First-principles data

AlLaO3 (space group I4/mcm) by DFT-r2SCAN → mean Bader basin volume (La) 16.6 Å³, mean Bader basin volume (Al) 3.1 Å³, mean Bader basin volume (O) 11.6 Å³
Au6BaSb4 (space group P-6) by DFT-r2SCAN → interband ε2 (0.5 eV) 84, interband ε2 (0.75 eV) 46, interband ε2 (1 eV) 45, interband ε2 (1.25 eV) 37, interband ε2 (1.5 eV) 27, interband ε2 (2 eV) 22
AuLaGe2 (space group Cmcm) by DFT-r2SCAN → states at the Fermi level 0.30 per eV per atom
Au2La5N2 (space group Ima2) by r2SCAN+rVV10 → electrons per atom (filled shells, N 2p) 3.9, band centre from the Fermi level (filled shells, N 2p) -2.90 eV
AgLa2Sb (space group P4/mmm) by r2SCAN+rVV10 → field gradient Vzz (Sb) -7.87 ×10²¹ V/m², field gradient's asymmetry (Sb) 0.00, quadrupole coupling size (Sb) 103 MHz, highest NQR line (Sb) 31.0 MHz
HfCuKTeSe2 (space group P2_1/m) by r2SCAN+rVV10 → formation energy -1.18 eV/atom
Sn2Cu2P3Sb (space group C2) by DFT-r2SCAN → density of states within about 0.2 eV of the Fermi level 0.426 states/eV per atom
hcp Al (space group P63/mmc), +1.6% uniaxial strain along [0001] by DFT-r2SCAN → volume 16.1 Å³/atom; vs experimental value: unstrained Al (Fm-3m): volume = 16.60 Å³/atom (diffraction)
RuPb2O6 (space group P4_2/mnm) by DFT-r2SCAN → largest atomic moment 1.17 μB, magnetisation 0.00 T, size of the spin polarisation at Fermi level 0.00 %, lead of parallel spins over the best other order -8 meV per magnetic atom
InZn2Ti3 (space group P4/mmm) by DFT-PBEsol → lowest optical phonon at the zone centre (negative if imaginary) 87.21 cm⁻¹
Bi2Tl2La (space group Cmcm) by r2SCAN+rVV10 → shear modulus 14 GPa, Young's modulus 37 GPa
Au3TiLa2Ge4 (space group P-4m2) by r2SCAN + spin-orbit coupling → spin magnetisation 0.06 T